Calculated properties

Q: What does r2SCAN meta-GGA give for NbMg3Rb2F12 in R-3m?
A: The shortest Mg–F distance is 1.93 Å, the shortest Nb–F distance is 1.98 Å and the shortest Rb–F distance is 2.98 Å.

Q: What does r2SCAN meta-GGA give for In4V8Nb3Li in Pm-3m?
A: The enthalpy of formation is -0.02 eV/atom.

Q: What does r2SCAN+rVV10 give for Y2N in R-3m?
A: The computed energy band gap is 0.00 eV.

Q: What does r2SCAN meta-GGA give for the (110) surface of CdAsP in Pna21?
A: The surface energy per unit area is 0.50 J m⁻².

Task: estimate the HISS result for Sc5Ge3 in P63/mcm (+0.8% [1-100] uniaxial strain).
Answer: computed energy band gap 0.00 eV

Q: What does r2SCAN+U give for Ni3OF5 in P2/m?
A: The E_hull is 69 meV/atom and the theoretical density is 4.81 g/cm³.

Q: What does r2SCAN meta-GGA give for Ca2CoPt3Si4 in P-4m2?
A: The volume dependence of the magnetic moment, ∂ln m/∂ln V is 2.52 and the modulus of hydrostatic compression is 130 GPa.

Task: estimate the AM05 result for wulfenite (lead molybdate) in I41/a (under 9 GPa).
Answer: computed energy band gap 2.01 eV

Task: estimate the mTASK result for a neutral vacancy on the titanium sublattice (next to 1 N and 2 O) in Ti8N4O in P-4m2 (supercell size: 26 atoms).
Answer: average DOS within approximately ±0.4 eV of the Fermi level 0.504 states/eV per atom

Q: What does r2SCAN+U+rVV10 give for AuMnCs2Br6 in I4/mmm?
A: The hole effective density of states (Nv) at room temperature is 6.2e+19 cm⁻³, the energy separation to the next valence band of the same spin is 0.75 eV and the magnitude of the VBM offset between spin channels is 0.02 eV.

Task: estimate the r2SCAN meta-GGA result for Ba6PdCu in P-31c.
Answer: compression modulus 12 GPa

Q: What does r2SCAN meta-GGA give for IrRhZrMg in F-43m?
A: The plasma frequency ω_p is 2.61 eV, the r.m.s. Fermi speed is 5.06 ×10⁵ m/s and the product of electrical resistivity ρ and carrier mean free path λ is 39.4 ×10⁻¹⁶ Ω m².

Q: What does r2SCAN meta-GGA give for Tl5YF8 in I-4?
A: The electron band mass is 2.30 m_0.

Experimentally, CdO (Fm-3m) has a smallest direct gap of 2.28 eV (100 K, thermoreflectance). Experimentally, CdO (phase not stated) has an optical gap of 2.1 eV (table mostly from optical gaps).
Q: What does HSE06 hybrid DFT give for cadmium oxide in P3m1?
A: The computed direct band gap is 1.05 eV, the computed band gap with SOC is 1.03 eV and the computed minimum vertical band gap in the presence of SOC is 1.03 eV.

Q: What does r2SCAN meta-GGA give for V3AlO9 in C2/c?
A: The modulus of rigidity (G) is 35.1 GPa, the modulus of elasticity is 85.2 GPa, the negative ratio of transverse to axial strain is 0.21, the theoretical density is 2.84 g/cm³, the modulus of hydrostatic compression is 48.2 GPa and the universal anisotropy index A^U is 0.57.

Q: What does r2SCAN meta-GGA give for Pt8In in I4/mmm?
A: The Pt–Pt nearest-neighbor distance is 2.80 Å and the shortest Pt–In distance is 2.81 Å.